Calculated properties

With r2SCAN+D3(BJ), we obtain for C1 O2 (#62) (Pnma symmetry before optimization) (remark: doubtful: two programs disagree under rVV10) an average volume per atom of 14.0 Å³ per atom. Experimentally, C1 O2 (Pa-3) has a volume of 14.82 Å³/atom (150 K, diffraction).
With HSEsol, we obtain for Ag1 O1 Sc1 Se1 (#129) an average volume per atom of 16.1 Å³ per atom.